DFT results

formula; space group; case; method; remark; result; expt.
ordered AgInTe₀.₅S₁.₅; C2, monoclinic; -; HSE06+SOC; -; "undoped conductivity over relaxation time (best conducting, 900 K) 0.0020 ×10¹⁸ per Ω m s; undoped conductivity over relaxation time (second, 900 K) 0.0019 ×10¹⁸ per Ω m s; undoped conductivity over relaxation time (third, 900 K) 0.0018 ×10¹⁸ per Ω m s"; -
FeZn₆; Fm3̄m, cubic; no spin; DFT (LDA); -; density of states within about 0.4 eV of the Fermi level 0.454 states/eV per atom; -
fcc silver; -; -; DFT-r2SCAN; metallic, and in good metals electrons carry most of the heat; "electronic thermal conductivity by Wiedemann Franz at 300 K 410 W/(m K); bulk over shear modulus 3.52; longitudinal sound speed 3.70 km/s; transverse sound speed 1.68 km/s; mean sound speed 1.89 km/s; Debye temperature 218 K; minimum lattice thermal conductivity 0.59 W/(m K)"; longitudinal speed of sound 3.6 km/s (isotropic), transverse speed of sound 1.6 km/s (0.99 fine), mean speed of sound 1.817 km/s (Debye average of CRC Handbook measured speeds), Debye temperature 215 K (representative value)
C₄H₁₂N₂O₁₃Sr₂; P1̄, triclinic; -; r2SCAN+rVV10; -; "shear modulus 8.0 GPa; Young's modulus 21.2 GPa; Poisson ratio 0.32; density 2.26 g/cm³; hydrostatic bulk modulus 15.9 GPa; universal anisotropy index 5.2"; -
BaCa₂Si₃O₉; P1̄, triclinic; -; DFT-r2SCAN; without LO-TO splitting; highest zone-center phonon frequency 1069 cm⁻¹; -
(101̄4) Rb₆OSeF₂ surface; R3̄, rhombohedral; -; DFT-r2SCAN; on (10−14), next to O and Rb; energy of H2's fragments side by side in r2SCAN -1.14 eV; -
Y₃Ag₃Zn₂; P6̄2m, hexagonal; -; DFT-r2SCAN; -; "field gradient Vzz (Y) 5.12 ×10²¹ V/m²; field gradient's asymmetry (Y) 0.21; field gradient Vzz (Ag) 14.9 ×10²¹ V/m²; field gradient's asymmetry (Ag) 0.01; field gradient Vzz (Zn) 1.02 ×10²¹ V/m²; field gradient's asymmetry (Zn) 0.00"; -
F-43m AgI(100) on P-4m2 HgCdTe2(001) [zincblende (100)]; -; -; r2SCAN+rVV10 with dielectric-dependent hybrid r2SCAN band edges; not checked against measurements; "valence offset (film less substrate) -0.64 eV; conduction offset (film less substrate) 1.82 eV"; -